HfNb4 (space group C2/m) | vdW-DF2 | volume per atom: 20 Å³/atom
Au2BaSb2Sc (space group P-3m1) | r²SCAN+rVV10 | magnitude of C_Q(Sc): 6.71 MHz | highest-frequency Sc NQR line: 1.44 MHz | principal component of the electric field gradient at the antimony site: -9.24 ×10²¹ V/m² | quadrupole asymmetry parameter for antimony: 0.00 | magnitude of C_Q(Sb): 121 MHz | highest-frequency Sb NQR line: 36.4 MHz
O2S (space group Aea2), under 2 GPa pressure | G0W0+BSE | exciton binding energy (lowest direct state): 3.279 eV | lowest bright exciton energy: 3.624 eV | refractive index n at 589 nm with electron-hole interaction: 1.636; vs experiment: O2S (Aea2): refractive index 1.48 (film, at 670 nm, 85 K, two-angle laser interferometry)
Ti2AgC (space group P63/mmc) | r2SCAN meta-GGA | reflectivity at 450 nm: 41 % | reflectivity at 550 nm: 41 % | reflectivity at 633 nm: 49 % | reflectivity at 650 nm: 51 %
Ti2Te3 (space group P-31c) | r²SCAN+rVV10 | principal component of the electric field gradient at the tellurium site: 2.95 ×10²¹ V/m² | quadrupole asymmetry parameter for tellurium: 0.66
FeGe2 (space group P42/mnm), neutral interstitial carbon (C_i), 24-atom host supercell | AM05 (remark: doubtful: the moment doesn't fit the electron count, so bands are partly filled on this k-mesh) | cell spin magnetic moment: 0.730 μB | highest spin moment of any atom: 0.286 μB
AlAu4Ba2In2 (space group I4/mmm) | r2SCAN meta-GGA | avg. Bader vol. (Ba): 25.7 Å3 | avg. Bader vol. (Au): 30.7 Å3 | avg. Bader vol. (In): 25.1 Å3 | avg. Bader vol. (Al): 9.6 Å3
NiSrZn2 (space group R-3m) | r2SCAN meta-GGA | width of the hyperbolic frequency range: 0.04 eV | average interband ε₂ between 800 and 2500 nm: 24
Ba2ZnIrO6 (space group Fm-3m) | r2SCAN meta-GGA | enthalpy of formation: -2.0 eV atom⁻¹
CuAlSe2(103) (I-42d)/CuInSe2(103) (I-42d) | HSE06 hybrid DFT (remark: not checked against measurements) | valence band lineup (CuAlSe2 measured from CuInSe2): -0.25 eV | conduction band lineup (CuAlSe2 measured from CuInSe2): 1.32 eV
Al2Se5 (space group I4/m), +0.5% biaxial strain in the (001) plane | r2SCAN meta-GGA (remark: without LO-TO splitting) | top zone-centre optical mode: 416 cm^-1
Co3Fe (space group I4/mmm) | r2SCAN meta-GGA | wavelength of the reflectance dip: 420 nm | reflectance at the local minimum of the reflection spectrum: 53 %
B4Hf2HgNb (space group R-3m), spin-orbit: if heavy | Ziman's formula (on r²SCAN's electron-phonon coupling, with PBEsol's spin-orbit correction) | relative increase in electron-phonon resistivity with temperature at 300 K in r²SCAN (spin-orbit correction included, if any): 0.404 % per K
AgBr4Ca (space group P21/c) | r²SCAN+rVV10 | E_hull: 33 meV/atom | cohesion energy: 3.16 eV atom⁻¹ | mass density: 4.36 g/cc
Na6S4Zn (space group P63mc) | r2SCAN meta-GGA | E_hull: 0.0 meV/atom | cohesion energy: 3.04 eV atom⁻¹ | mass density: 2.34 g/cc
Ba2LaWO6 (space group P21/c) | HSE06 hybrid DFT | computed energy gap: 0.8 eV
ordered Ta0.5Nb0.5As0.5Sb0.5 (space group Pmm2) | r2SCAN meta-GGA | enthalpy of formation: -0.4 eV atom⁻¹
S2Se2Sn3 (space group C2/m), temp. 300 K | r²SCAN+rVV10 | κ_L: 1.4 W/(m K) | lattice thermal conductivity without isotope scattering: 1.5 W/(m K) | κ_L at 100 nm grain size: 1.1 W/(m K) | lattice contribution to the thermal diffusivity: 0.94 mm²/s | heat capacity at constant volume (C_v): 1.54 MJ/(m³ K) | anharmonic linewidth/frequency (heat-capacity-weighted, %): 3.8
As3LaMg3 (space group P63/mmc) | r²SCAN and r²SCAN+rVV10 (remark: has imaginary modes) | high-frequency dielectric constant: 8.85 | optical refractive index: 2.98 | optical birefringence: 0.081 | sub-gap reflectivity R: 0.247 | α_e: 30.5 Å³ per formula unit | highest longitudinal-optic (LO) polar mode frequency: 360 cm^-1
HfMoN2 (space group Pnma) | PBEsol+DMFT at 600 K | relative DMFT spectral weight of the magnetic ions at the poorer gap edge (taken as 0 for no gap or a gap set by a wide band): 0.00 %
(2 1 1) CMn3V surface (space group Pm-3m) | r2SCAN meta-GGA | surface energy per unit area: 2.1 J/m2
Ca8P5H (space group I-4) | r2SCAN meta-GGA | nearest-neighbour Ca–P distance: 2.82 Å | nearest-neighbour Ca–H distance: 2.88 Å
CCl2Eu2N2 (space group C2/m) | r²SCAN and HSE06 | frequency of the strongest IR mode: 2024 cm^-1 | integrated intensity of the strongest infrared absorption band: 4037 km/mol | total IR intensity: 5158 km/mol | highest longitudinal-optic (LO) polar mode frequency: 2112 cm^-1
Hf21.4Al19.7O31.8N27.1 glass | r²SCAN+rVV10 (remark: a learned potential made the glass) | ρ: 7.230 g/cc | modulus of elasticity in tension: 177.006 GPa | cation coordination number (mean): 5.104 | mean bond length: 2.017 Å | formation energy per atom: -2.541 eV atom⁻¹